{"compound": "CaCo2O6", "space_group": "P-31m", "method": "DFT (r2SCAN)", "cell volume per atom [Å³ per atom]": 11.2}
{"compound": "CsBaTi5NbBi4Sb4", "space_group": "Fmm2", "method": "r2SCAN+rVV10", "cell volume per atom [Å³ per atom]": 26.2}
{"compound": "UPdSb2", "space_group": "P4/nmm", "system": "under biaxial strain of +3% in the (001) plane", "method": "DFT-PBEsol", "cell volume per atom [Å³ per atom]": 22.5}
{"compound": "ordered Ba0.5Ca0.5F", "space_group": "R-3m", "method": "DFT (r2SCAN)", "cell volume per atom [Å³ per atom]": 26.3}
{"compound": "BaCrF6", "space_group": "R-3m", "system": "spins alternating (10-11) planes", "method": "DFT (r2SCAN)", "cell volume per atom [Å³ per atom]": 13.8, "expt.": "BaCrF6 (R-3m): volume = 13.83 Å³/atom (diffraction)"}
{"compound": "ZnTa2(P2O7)3", "space_group": "P21/c", "method": "DFT (r2SCAN)", "cell volume per atom [Å³ per atom]": 13.2}
{"compound": "SnInO4", "space_group": "I-4m2", "system": "under biaxial strain of -3.6% in the (110) plane", "method": "PET-OMat-S (machine-learned potential)", "cell volume per atom [Å³ per atom]": 14.7}
{"compound": "ScC", "space_group": "I4/mmm", "method": "DFT (r2SCAN)", "cell volume per atom [Å³ per atom]": 14.0}